We ran r2SCAN+rVV10 on CsK4AgP2 (space group P6_3/mmc, #194) and found that its electric field gradient V_zz at P is 2.10 ×10²¹ V/m² and its asymmetry parameter η of the P EFG tensor is 0.00.
In experiments on unstrained KTaO3 (Pm-3m), the highest zone-centre phonon is 546 cm⁻¹ (single crystal, 300 K, hyper-Raman scattering). When perovskite potassium tantalate (+2% axial strain along [111] at fixed cross-section) is calculated with PET-OMAD-S (machine-learned potential) (remark: without LO-TO splitting), the highest phonon wavenumber at q = 0 (without LO–TO splitting) is 511 1/cm.
We ran DFT (PBEsol) on potassium hydrosulfide (KHS) (space group P2_1/m, #11) (+2.4% biaxial strain parallel to (001)) and found that its min. optical phonon freq. at Γ (imag. as negative) is 47.04 1/cm, its mean clamped-ion dielectric constant is 2.917 and its orientationally averaged refractive index in the long-wavelength limit is 1.708.
When C12H12F4CuN2 (space group P-1) is calculated with r2SCAN+D3(BJ), the formation energy per atom is -0.43 eV per atom.
We ran QSGW on Cs2InBr5 (space group P4/mmm, #123) and found that its lowest direct quasiparticle bandgap at the QSGW level is 5.16 eV.
When YMgFe2O6 (space group P1, #1) is calculated with r2SCAN+U, the energy above the ground-state hull is 83 meV atom⁻¹ and the volumetric mass density is 5.05 g/cm3.
We ran r2SCAN+rVV10 on zircon-type yttrium chromate(V) and found that its cohesive energy E_coh is 6.12 eV per atom.
When C3H8N10O (space group P-1, #2) is calculated with r2SCAN+rVV10, the shortest H–N distance is 1.02 angstrom, the shortest C–H distance is 1.08 angstrom, the shortest C–O distance is 1.26 angstrom, the shortest C–N distance is 1.29 angstrom and the NN N–N separation is 1.29 angstrom.
When PbCu7Sb8F48 (space group Fm-3m) is calculated with DFT (r2SCAN), the bulk modulus B_0 is 56 GPa.
We ran r2SCAN with HSE06 band edges on a potassium-for-barium substitution in Ba2HfO4 (space group I4/mmm, #139) (defect formation energy minimized over growth conditions) and found that its formation energy (charge +1, Fermi level at VBM) is 0.95 eV, its formation energy (charge 0, Fermi level at VBM) is 1.02 eV and its formation energy (charge -1, Fermi level at VBM) is 1.83 eV.
In experiments on CoAl (Pm-3m), the bulk modulus is 162 GPa. When B2 cobalt aluminide (space group Pm-3m, #221) is calculated with vdW-DF-cx, the bulk modulus B_0 is 190 GPa.
When the (013) surface plane of SrPd2Bi2 (space group P2_1/m, #11) is calculated with DFT (r2SCAN), the γ_surf is 0.64 J/m^2.
We ran r2SCAN with spin–orbit coupling on p-type conduction in Sr5OS4 (space group I4, #79) and found that its Seebeck coefficient α for a doping density of 1e+18/cm³ at 600 K is 684 uV/K, its Seebeck coefficient α for a doping density of 1e+19/cm³ at 600 K is 487 uV/K, its Seebeck coefficient α for a doping density of 1e+20/cm³ at 600 K is 296 uV/K and its Seebeck coefficient α for a doping density of 1e+21/cm³ at 600 K is 140 uV/K.
We ran DFT (r2SCAN) on IrGa2 (space group Pnma, #62) and found that its N(E_F) including spin-orbit coupling is 0.20 per eV per atom.
We ran r2SCAN+rVV10 on a V3S(100)/cubic GaN(110) stack (remark: this method failed a lab check: work of separation) and found that its work of separation W_sep is 2.86 J/m^2.
When CuZn2GaS4 (space group I-42m) is calculated with r2SCAN+rVV10, the G-modulus is 37 GPa and the Young modulus is 97 GPa.